Simulation summary

At the HSE06 level, Ac3NpP2N8 (P-3m1) shows a calculated least direct gap of 2.05 eV.
At the r²SCAN level, AuGaS2 (Fdd2) shows an electron mass (along a) of 0.16 m_e, an electron mass (along c) of 0.33 m_e and an electron mass (along b) of 0.53 m_e.
According to HSE06, Al5NP3As (R3m) has a calculated smallest direct gap of 0.711 eV and a hole mass (harmonic mean over directions) of 0.358 m_e.
According to a dielectric-dependent hybrid + SOC, β-Al0.25In0.25Ga1.5O3/β-Al1.5In0.25Ga0.25O3 on β-Ga2O3(001) has an electron barrier from the first layer into the second of 0.859 eV, a calculated first layer's gap of 5.036 eV and a calculated second layer's gap of 6.210 eV.
At the r²SCAN level, a neutral V vacancy in V3Fe (Pm-3n) (V-rich) shows a unrelaxed formation energy of 3.64 eV and a change of net moment of 0.0 μB.
According to r²SCAN, YNi4P3 (P4/mmm) has a reflectance (450 nm) of 40 %, a reflectance (550 nm) of 45 %, a reflectance (633 nm) of 45 % and a reflectance (650 nm) of 45 %.
At the r2SCAN+U level, Ba2CoF6 (P-1) shows a vibrational free energy (50 K) of 38 meV/atom, a vibrational free energy (100 K) of 35 meV/atom, a vibrational free energy (200 K) of 19 meV/atom, a vibrational free energy (298 K) of -8 meV/atom, a vibrational free energy (600 K) of -130 meV/atom and a vibrational free energy (1000 K) of -351 meV/atom.
At the r2SCAN with HSE06 band edges level, substitutional cobalt on the lithium site in K2LiAlP2 (Ibam) (remark: further charges may be stable) shows a transition level above valence band (+1/0) of 0.91 eV, a transition level below conduction band (+1/0) of 1.73 eV, a transition level above valence band (0/-1) of 2.56 eV and a transition level below conduction band (0/-1) of 0.08 eV.
According to r²SCAN, Ti3Se (Cmcm) has a percent change of axes for 1 percent of volume (a) of 0.37, a percent change of axes for 1 percent of volume (b) of 0.35 and a percent change of axes for 1 percent of volume (c) of 0.28.
According to r2SCAN+U, Bi5CoFe4O15 (P1) has an elastic constant (C44) of 38.5 GPa, an elastic constant (C55) of 68.5 GPa, an elastic constant (C66) of 60.2 GPa, an elastic constant (C14) of -14.1 GPa, an elastic constant (C15) of -22.0 GPa and an elastic constant (C16) of -24.7 GPa.
According to GGA-PBEsol, Rb3LiAg2Bi2 (Pm) has a density of 5.296 g/cm³, a mean distance to the nearest neighbour of 3.111 Å, a lattice constant a of 6.803 Å, a lattice constant b of 5.968 Å, a lattice constant c of 7.018 Å and a β of the conventional cell of 99.21 °.
At the r²SCAN level, Pd4AuIn (C2/m) shows an electrons per atom (filled shells, Pd 4d) of 9.4, a band centre from the Fermi level (filled shells, Pd 4d) of -2.39 eV, an electrons per atom (filled shells, Au 5d) of 9.7, a band centre from the Fermi level (filled shells, Au 5d) of -4.35 eV, an electrons per atom (filled shells, In 5s) of 1.1 and a band centre from the Fermi level (filled shells, In 5s) of -6.42 eV.
At the r2SCAN+U level, MnSnO3 (R3c) shows a volume of 12 Å³/atom. Measurements on MnSnO3 (R-3) find a volume of 12.02 Å³/atom (diffraction).
According to HSEsol, A15 Cr3Ga has a spin moment of Cr of 3.35 μB.
At the r²SCAN level, CaY2Cu9 (R-3m) shows an absorption of a small sphere in water (400 to 700 nm) of 25 μm²/μm³ and an absorption of a small sphere in water (700 to 1350 nm) of 3.7 μm²/μm³.
At the r²SCAN level, orthorhombic BaZn2As2 shows an isochoric specific heat at 298 K of 0.287 J/(g K).
At the r²SCAN level, MoCr10C3 (Fm-3m) shows a field gradient Vzz (Mo) of 0.91 ×10²¹ V/m², a field gradient's asymmetry (Mo) of 0.55, a quadrupole coupling size (Mo) of 0.484 MHz, a highest NQR line (Mo) of 0.138 MHz, a field gradient Vzz (C) of -0.42 ×10²¹ V/m² and a field gradient's asymmetry (C) of 0.11.
According to r2SCAN+U shifted to the HSE06 gap, SrMoF6 (P-1) has a refractive index at long wavelengths of 1.64, an electronic permittivity of 2.69, a refractive index at 589 nm of 1.66, a birefringence at long wavelengths of 0.082, a birefringence at 589 nm of 0.089 and an onset of direct absorption at 1 per μm of 4.59 eV.
At the r2SCAN+rVV10 level, Cr2SiOSe4 (R3m) (remark: the magnetic order is undecided) shows a net magnetic moment of 0.8 μB/atom.
At the r²SCAN level, CuAlHfS4 (Imma) shows an elastic constant (C44) of 49.8 GPa, an elastic constant (C55) of 56.8 GPa and an elastic constant (C66) of 27.8 GPa.
At the r2SCAN shifted to the HSE06 gap level, CsRbGeF6 (P312) shows a refractive index at long wavelengths of 1.37, an electronic permittivity of 1.88, a refractive index at 589 nm of 1.38, a birefringence at long wavelengths of 0.007, a birefringence at 589 nm of 0.007 and a Abbe number of 98.
At the r2SCAN shifted to the HSE06 gap level, Cs2NaRuOF5 (I4mm) shows a refractive index at long wavelengths of 1.65, an electronic permittivity of 2.71, a refractive index at 589 nm of 1.67, a birefringence at long wavelengths of 0.145, a birefringence at 589 nm of 0.164 and a Abbe number of 41.
At the r²SCAN level, beta-Li3AsO4 (at 600 K) shows a lattice thermal conductivity (a) of 6.8 W/(m K), a lattice thermal conductivity (b) of 5.4 W/(m K) and a lattice thermal conductivity (c) of 8.3 W/(m K).
According to DD-r2SCANH with spin-orbit coupling, KAg2PS4 (I-42m) (on the r2SCAN structure) has a calculated band gap of 2.8 eV. In the lab, it shows a band gap of 2.92 eV (powder, optical absorption edge).
According to r2SCAN+rVV10 with HSE06 band edges, a sulfur vacancy defect in TiS3 (P2_1/m) (site 2e at 0.62 0.25 0.83, in the growth that favours it most) has a formation energy with Fermi level in mid gap of 0.23 eV.
At the GGA-PBEsol level, PdRhIn2 (Fm-3m) shows a bulk modulus of 156 GPa.
At the r²SCAN level, a neutral iron vacancy defect in filled skutterudite YFe4P12 (Fe-rich) shows a unrelaxed formation energy of 3.58 eV and a change of net moment of 0.0 μB.
At the r²SCAN level, Fe7Co2 (P-3m1) shows a unscreened plasma energy of free electrons of 6.05 eV, a least unscreened plasma energy over polarisations of 5.91 eV, a lowest plasmon of 7.04 eV, a plasmonic quality −ε1/ε2 at 633 nm of 0.08, a sunlight absorbed by an opaque piece of 38 % and a daylight through a 10 nm film of 22 %.
At the r²SCAN level, AgMgP2O7 (C2) shows an isochoric specific heat at 298 K of 0.593 J/(g K).
According to SevenNet-l3i5 (machine-learned potential), HfZrSn2As2 (P4mm) has a formation energy of -0.6 eV/atom.
According to r²SCAN, CsKCrO4 (P2_1/m) has a volume of 19 Å³/atom.
At the r²SCAN level, YCu2 on Ge(001) shows an interface energy of -0.92 J/m².